1. CdCu2SiSe4 (Pmn2_1, orthorhombic), under +2.25% shear between [100] and [001]: PET-OMat-S (machine-learned potential) lowest zone-center optical phonon frequency (negative if imaginary) 29.80 cm⁻¹
2. Al3Zn2Hf (Cmmm, orthorhombic): r²SCAN ε″ (interband, 0.5 eV) 27, ε″ (interband, 0.75 eV) 22, ε″ (interband, 1 eV) 24, ε″ (interband, 1.25 eV) 30, ε″ (interband, 1.5 eV) 31, ε″ (interband, 2 eV) 35
3. KCdCO3H (P-6m2): SevenNet-l3i5+D3(BJ) (machine-learned potential) (remark: without LO-TO splitting) top zone-centre optical mode 1429 cm⁻¹
4. Sr4CaHg (P4/mmm): PBEsol lowest zone-center optical phonon frequency (negative if imaginary) 33.63 cm⁻¹
5. m-zirconium(IV) oxide, N-F pair (NO–FO): PBE0 (remark: F_O–N_O(+6) may not be converged; F_O–N_O(+5) may not be converged) charge-state transition level (+5/+6) referenced to the VBM 1.19 eV
6. PbGe3O8 (Cmmm, orthorhombic), (1 1 1)-oriented surface: r²SCAN specific surface energy 0.90 J/m^2
7. Sn2Zn2ScY (P6_3/mmc, hexagonal): r²SCAN density of electronic states at ε_F 0.18 per eV per atom
8. Al2CoFe (Fm-3m, cubic), P = 5 GPa: HSE06 DOS within ~0.2 eV of E_F 0.247 states/eV per atom, mean Fermi velocity ⟨v_F⟩ 7.868 10⁵ m/s
9. Fe3Ge (Pm-3m): r²SCAN d ln M/d ln V 0.60, bulk modulus −V(∂P/∂V) 164 GPa
10. AlZnSiN3 (P2_1, monoclinic): HSE06 computed bandgap energy 5.06 eV
11. Li5Cu(PO4)(P2O7) (P-1): r2SCAN+U mean Bader atomic volume of lithium 3.3 Å³, mean Bader atomic volume of copper 11.6 Å³, mean Bader atomic volume of phosphorus 2.8 Å³, mean Bader atomic volume of oxygen 16.7 Å³
12. Pd7Fe (Fm-3m, cubic): PBEsol cell volume per atom 14.3 Å3/atom
13. OsSr3O6 (P-1, triclinic): r²SCAN net spin moment 0.00 μB/atom [experiment: OsSr3O6 (cubic B-site-ordered double perovskite, Fm-3m): saturation moment per atom 0.077 μB (film, 1.9 K, SQUID-VSM magnetometry)]
14. AgSbS2 (P4mm), (100) surface, 5.5 Å film: r²SCAN E_vac − E_VBM 5.41 eV
15. ThY3Li4S8 (R-3m, rhombohedral): r²SCAN PDOS(E_F) of yttrium 4d orbitals per eV per atom of Y 0.61, PDOS(E_F) of thorium 6d orbitals per eV per atom of Th 0.87, PDOS(E_F) of thorium 5f orbitals per eV per atom of Th 0.19, PDOS(E_F) of sulfur 3p orbitals per eV per atom of S 0.053
16. Mg2Cd2Te3Se (C2): an optimally tuned hybrid (PBE-based, with a spin-orbit correction) computed energy difference ΔE_g between the smallest direct and fundamental band gaps using the optimally tuned (OT) hybrid 0.00 eV